## trigonal PdTe₂ (space group P-3m1, no. 164)
r2SCAN+rVV10 results
average linear thermal expansion coefficient at 300 K: 12.8 ppm/°C
coefficient of thermal expansion at 300 K in the full quasiharmonic approximation: 14.5 ppm/°C
electronic contribution to the thermal expansion coefficient: 0.1 ppm/°C
thermodynamic Gruneisen parameter (300 K): 1.38
isochoric temperature derivative of pressure at 300 K: 2.3 MPa/K
ZPE-induced relative change in equilibrium volume: 0.28 % of volume
experiment: linear thermal expansion coefficient 30 10⁻⁶/K (Cd(OH)2 (C6) type, along c, 293 to 557 K, high-temperature X-ray diffraction)

## CuInTeS (space group R3m)
HSE06 + spin-orbit coupling results
a-axis Seebeck coefficient α_a (undoped, T = 300 K): -20 μV/K
a-axis Seebeck coefficient α_a (undoped, T = 600 K): -22 μV/K
a-axis Seebeck coefficient α_a (undoped, T = 900 K): -17 μV/K
intrinsic Seebeck coefficient along the c axis at 300 K: -36 μV/K
intrinsic Seebeck coefficient along the c axis at 600 K: -63 μV/K
intrinsic Seebeck coefficient along the c axis at 900 K: -83 μV/K

## monoclinic InSb₂S₄Cl (space group C2/m, no. 12), cell and ions relaxed in r2SCAN+rVV10
HSE06 with spin-orbit coupling results
calculated minimum vertical gap between the valence and conduction bands: 2.19 eV
experiment: band gap 1.8 eV (UV-vis diffuse reflectance)

## CaSn3Te4 (space group P4/mmm)
r2SCAN+rVV10 results
E_f: -0.68 eV/atom

## orthorhombic Zn₃PdCa₄ (space group Pmm2, no. 25)
DFT-r2SCAN results
spectral extent of optical hyperbolicity: 0.00 eV
average interband ε₂ between 800 and 2500 nm: 32

## triclinic FeZn₃Hg₈Te₁₂ (space group P1, no. 1)
r2SCANh results
density: 7.15 g cm⁻³
energy relative to competing phases: 12 meV atom⁻¹

## orthorhombic RhLaCa₂ (space group Pnma, no. 62)
DFT-r2SCAN results
nearest-neighbour La–Rh distance: 2.54 Å
nearest-neighbour Ca–Rh distance: 3.09 Å

## monoclinic SnPd₈Mg₂ (space group C2/m, no. 12)
DFT-r2SCAN results
plasma energy: 4.26 eV
square root of the mean-square Fermi velocity: 5.71 ×10⁵ m/s
λ × ρ_0: 17.2 ×10⁻¹⁶ Ω m²
smallest principal plasma frequency: 3.50 eV
plasma frequency along the direction where it is highest: 4.79 eV
best-axis ρλ: 14.3 ×10⁻¹⁶ Ω m²

## monoclinic Sc₆CP₂Se₃ (space group C2/m, no. 12)
DFT-r2SCAN results
modulus of rigidity (G): 69.2 GPa
Young's modulus: 168 GPa
Poisson ratio (ν): 0.21
density: 4.33 g cm⁻³
bulk modulus (K): 98.1 GPa
universal anisotropy index A^U: 0.18

## monoclinic Hf₃Sr₂O₈ (space group C2/m, no. 12), Tm atom occupying a Sr lattice site
r2SCAN with HSE06 band edges results
remark: further charges may be stable; 4f levels left out
(0/+) thermodynamic transition level above the valence band edge: 5.20 eV
(0/+) thermodynamic transition level below the conduction band edge: 0.75 eV

## non-crystalline Hf₀.₆₄La₀.₃₆O₁.₁₅N₀.₄₅
r2SCAN+rVV10 results
remark: a learned potential made the glass
density: 8.31 g cm⁻³

## tetragonal Mn₈N (space group P4₂/mnm, no. 136)
DFT-r2SCAN results
plasma energy: 3.52 eV
square root of the mean-square Fermi velocity: 3.24 ×10⁵ m/s
λ × ρ_0: 14.4 ×10⁻¹⁶ Ω m²
smallest principal plasma frequency: 3.00 eV
plasma frequency along the direction where it is highest: 4.39 eV
best-axis ρλ: 10.1 ×10⁻¹⁶ Ω m²

## ScInO2Cl2 (space group Pmm2)
r2SCAN+rVV10 results
nearest-neighbour Sc–O distance: 2.08 Å
nearest-neighbour In–O distance: 2.12 Å
nearest-neighbour In–Cl distance: 2.51 Å
nearest-neighbour Sc–Cl distance: 2.51 Å

## tetragonal Np₂Se₅ (space group P4₂/nmc, no. 137)
DFT-r2SCAN results
average interband ε₂ between 800 and 2500 nm: 14

## monoclinic PtRuTi (space group Cm, no. 8)
DFT-r2SCAN results
Im ε_inter at ħω = 0.5 eV: 65
Im ε_inter at ħω = 0.75 eV: 42
Im ε_inter at ħω = 1 eV: 41
Im ε_inter at ħω = 1.25 eV: 40
Im ε_inter at ħω = 1.5 eV: 39
Im ε_inter at ħω = 2 eV: 37

## monoclinic Fe₂Y₂Si₂B (space group C2/m, no. 12)
DFT-r2SCAN results
density of states at the Fermi level: 0.34 per eV per atom

## (001)-oriented triclinic B₄P₄H₁₆F₄ surface (space group P1, no. 1)
r2SCAN+rVV10 results
surface energy σ: 0.19 J m⁻²

## tetragonal Ag₃Ba₂LiSb₄ (space group P-4m2, no. 115)
r2SCAN+rVV10 results
CIELAB lightness: 64
colour parameter a*: 1
b* value: -8
chroma C*: 8

## trigonal Sn₃₆Al₆La₆Sb₁₁ (space group P-3m1, no. 164), gap: HSE06, wavelength: 365, period: 100, width: 30, height: 150
r2SCAN, with independent particles results
film refractive index at 365 nm: 3.58
365 nm k value of the film: 2.97

## rhombohedral PbSrNa₂I₆ (space group R3, no. 146)
DFT-r2SCAN results
softest optical mode frequency at q = 0 (negative if unstable): 33.64 1/cm
mean high-frequency relative permittivity: 3.807
n_∞ (orientational average): 1.951
birefringence (n_e − n_o): 0.004

## rhombohedral RaMg₂As₂O₈ (space group R-3, no. 148)
DFT-r2SCAN results
max. principal κ_L (300 K, BTE, r2SCAN): 4.44 W/m-K

## thoreaulite (Ta₂SnO₆)
r2SCANh results
remark: without LO-TO splitting
highest-frequency Γ mode without LO–TO splitting: 932 1/cm

## LaRh2Ge (space group Cmcm)
DFT-r2SCAN results
plasma energy: 3.02 eV
square root of the mean-square Fermi velocity: 4.06 ×10⁵ m/s
λ × ρ_0: 23.1 ×10⁻¹⁶ Ω m²
smallest principal plasma frequency: 2.43 eV
plasma frequency along the direction where it is highest: 3.30 eV
best-axis ρλ: 19.7 ×10⁻¹⁶ Ω m²

## orthorhombic Cs₂P₂SO₅ (space group Imm2, no. 44), under biaxial strain of -1% in the (001) plane
DFT-r2SCAN results
softest optical mode frequency at q = 0 (negative if unstable): -30.83 1/cm
mean high-frequency relative permittivity: 2.334
n_∞ (orientational average): 1.528